DFT results

| Compound | Space group | System | Method | Result | experiment |
|---|---|---|---|---|---|
| antifluorite dilithium selenide | - | +1.5% (001) biaxial strain | GGA-PBEsol | bulk modulus 32 GPa | - |
| Mg2AgIn | No. 225 | - | r2SCAN, for the best-conducting or the mean polarisation | energy of the lowest plasmon for the best-conducting or the mean polarisation 11.15 eV | - |
| Ba3Mg2Sb2Te2 | R-3m | - | r2SCAN+rVV10 | formation energy -1.47 eV per atom | - |
| Mn2Fe2GaN5 | No. 5 | - | r²SCAN | formation energy -0.33 eV per atom | - |
| rock salt tantalum(IV) carbide | No. 225 | -0.8% (001) biaxial strain | DFT-LDA | density of states within about 0.2 eV of the Fermi level 0.308 states/eV per atom; mean Fermi velocity 9.687 10⁵ m/s; Drude plasma energy (mean over directions) 8.420 eV; Drude plasma energy (in the basal plane) 8.451 eV; Drude plasma energy (along c) 8.357 eV; resistivity times mean free path, ρλ (mean over directions) 6.795 10⁻¹⁶ Ω m² | unstrained TaC (Fm-3m): plasma energy = 7.9 eV (fit to optical phase data) |
| hexagonal diyttrium dioxide sulfide(11-20) surface | No. 164 | film 7.6 angstroms in thickness | GGA-PBE | mean distance to the nearest neighbour 2.296 Å; distance between the film's outermost nuclei 5.951 Å; shortest distance between two atoms 2.146 Å | - |
| ordered KNaSe1.5S1.5 | No. 1 | - | r2SCAN+rVV10 | volume 25.2 Å³ per atom | - |
| PdCo2Si6(10-10) surface | No. 164 | film 6.5 angstroms in thickness | r²SCAN | density of states within about 0.2 eV of the Fermi level 0.433 states/eV per atom | - |
| WRuGe2 | No. 225 | - | GGA-PBE | lowest optical phonon at the zone centre (negative if imaginary) 55.52 cm⁻¹ | - |
| LiRaF3 | P63/mmc | - | r²SCAN | density 7.11 g/cm³; energy above competing phases 6 meV/atom; cohesive energy 4.87 eV/atom | - |
| CsNbSe2S | No. 36 | - | HSE | calculated least direct gap 0.69 eV | - |
| ordered Mg0.375Zn0.625S | No. 6 | neutral Mg-site vacancy (V_Mg) (site 3 of 3), 32 atoms per supercell, pure elements as reference | r²SCAN | formation energy 6.03 eV | - |
| LaHfCo6B4 | Pmmm | - | PBEsol+DMFT at 600 K with a fixed double counting | magnetic ions' share of the states at the poorer edge of the gap by DMFT, taken as 0 if there is no gap or a wide band sets it 0.0 % | - |
| Zn3NiO4 | No. 8 | - | r2SCAN+U | largest atomic moment 1.64 μB; magnetisation 0.00 T; lead of parallel spins over the best other order -19.7 meV per magnetic atom | - |
| SrCl2 (strontium dichloride) | No. 58 | (010) facet, film 16.6 angstroms in thickness | HSE06@PBE | calculated band gap 6.42 eV | bulk SrCl2 (Fm-3m): band gap = 7.5 eV (Cl K and L2) |
| kotulskite (palladium monotelluride) | No. 194 | -1.5% (0001) biaxial strain | DFT-LDA | density of states within about 0.2 eV of the Fermi level 0.483 states/eV per atom; mean Fermi velocity 5.891 10⁵ m/s; energy relative to the unstrained cell 5.800 meV/atom; mean in-plane stress, positive in tension -2.859 GPa | - |
| sinoite (disilicon dinitride oxide) | - | at 1.5 GPa | GGA-PBEsol | lattice constant a 8.902 Å; lattice constant b 5.493 Å; lattice constant c 4.849 Å; density 2.807 g/cm³; mean distance to the nearest neighbour 1.668 Å; shortest distance from O to its first shell of neighbours 1.631 Å | Si2N2O (Cmc21): a = 8.891, b = 5.478, c = 4.83 Å (diffraction, on the paper's own axes); Si2N2O (sinoite, Cmc21) at ambient pressure: density = 2.84 g/cm³ |
| LiPd2Sn | - | slab model of the (110) surface, thickness ~9 Å, Zn replacing the outermost Sn atoms | GGA-PBE | work function 3.97 eV | - |
| Pt2Si (diplatinum silicide) | No. 139 | - | GGA-PBE | density 14.66 g/cm³; energy above competing phases -129 meV/atom; cohesive energy 5.93 eV/atom; states at Fermi level 0.25 per eV per atom | density = 15.196 g/cm³ (α, ZrH2 type, at 34 at.% Si, X-ray density) |
| ZnSb2O6 (zinc antimonate) | No. 136 | - | r²SCAN | bulk modulus 197 GPa | - |
| HfNiGe | No. 216 | - | GGA-PBEsol | lattice constant a 5.783 Å; density 10.64 g/cm³; mean distance to the nearest neighbour 2.504 Å; shortest distance from Hf to its first shell of neighbours 2.504 Å; longest distance from Hf to its first shell of neighbours 2.504 Å | - |
| MgZn2O3 | No. 119 | uniaxial strain ε = +4.5% along [001] | GGA-PBEsol | lattice constant a 3.179 Å; lattice constant c 14.12 Å; density 4.727 g/cm³; mean distance to the nearest neighbour 1.975 Å; shortest distance from O to its first shell of neighbours 1.970 Å; longest distance from O to its first shell of neighbours 1.983 Å | - |
| Ba4FeO5 | No. 115 | - | r2SCAN+U | net magnetic moment 0.00 μB per atom | - |
| Rb2Sb2Al2O7 | P-3m1 | - | r2SCAN+rVV10 | volume 17.7 Å³ per atom | - |
| NiSiTe | No. 166 | - | r2SCAN+rVV10 | density 6.55 g/cm³; energy above competing phases 54 meV/atom; cohesive energy 4.35 eV/atom; states at Fermi level 0.50 per eV per atom | - |
| LaAl2Ge2 | P-3m1 | -2% uniaxial strain along [0001] | GGA-PBEsol | lattice constant a 4.312 Å; lattice constant c 6.793 Å; density 5.133 g/cm³; mean distance to the nearest neighbour 2.650 Å; shortest distance from La to its first shell of neighbours 3.082 Å; longest distance from La to its first shell of neighbours 3.082 Å | unstrained LaAl2Ge2 (P-3m1): a = 4.297, c = 7.013 Å (diffraction) |
| Li2Nb3Si4 | No. 38 | - | GGA-PBEsol | density 5.29 g/cm³; states at Fermi level 0.49 per eV per atom | - |
| Al3PAs2 | No. 119 | - | DFT-LDA | lowest optical phonon at the zone centre (negative if imaginary) 90.73 cm⁻¹ | - |
| Tl2PtBr4 | No. 65 | - | rev-vdW-DF2 | density 6.62 g/cm³; energy above competing phases 110 meV/atom | - |
| KVF3 | P63/m | - | GGA-PBE | largest atomic moment 1.97 μB; magnetisation 0.00 T; lead of parallel spins over the best other order -242 meV per magnetic atom | - |
| LiLa4CoO8 | No. 12 | - | r2SCAN+U | density 6.88 g/cm³; energy above competing phases -2 meV/atom | - |
| CONS | No. 15 | - | r2SCAN+D4 | calculated least direct gap 3.80 eV | - |